DFT results

At the DSH level, MgHfSiO5 (space group Cc) shows a theoretical minimum direct energy gap of 8.103 eV.
At the DD-RSH-CAM level, hexagonal delafossite YCuO2 ([0001] axis strained uniaxially by -1.6%) shows a theoretical minimum direct energy gap of 5.103 eV.
At the MGGAC level, BeZn4S4Te (space group R3m) shows a theoretical minimum direct energy gap of 1.299 eV.
According to r2SCAN, CsBiSTe (space group R3m) has a theoretical minimum direct energy gap of 1.734 eV.
According to LDA+U, LaInCu2O4 (space group P-3m1) has a theoretical minimum direct energy gap of 1.445 eV.
When unstrained SiO2 (P42/mnm) is measured, the optical gap is 8.75 eV (single crystal, 290 K, optical absorption threshold). At the r2SCAN level, beta-cristobalite SiO2 (space group I-42d) ([110] axis strained uniaxially by +2%) shows a theoretical minimum direct energy gap of 6.440 eV.
At the LDA level, SnPtO4 (space group I41md) shows a theoretical minimum direct energy gap of 0.941 eV.
At the HSE06 level, Al3PAs2 (space group I-4m2) ((001) biaxial strain, ε_∥ = +2%, ε_⊥ = 0) shows a theoretical minimum direct energy gap of 2.580 eV.
According to B3LYP, Mg2Ta2O7 (space group C2/m) (on the lattice of Mg2V2O7) has a theoretical minimum direct energy gap of 5.348 eV.
According to r2SCAN, Mg3Zn3S5Se (space group P1) (+2.4% uniaxial strain along [100]) has a theoretical minimum direct energy gap of 3.138 eV.
At the r2SCAN level, gamma-P3N5 (pressure: 8 GPa) shows a theoretical minimum direct energy gap of 3.865 eV.
At the PBEsol+D3(BJ) level, Bi4Sb2Se3 (space group P-3m1) (in the Bi4As2Se3 lattice) shows a theoretical minimum direct energy gap of 0.380 eV.
At the DD-RSH-CAM level, ZnAl2S4 (space group P-42m) shows a theoretical minimum direct energy gap of 4.609 eV.
At the optB88-vdW level, CsSbO2 (space group C2/c) (in the RbSbO2 lattice) shows a theoretical minimum direct energy gap of 2.421 eV.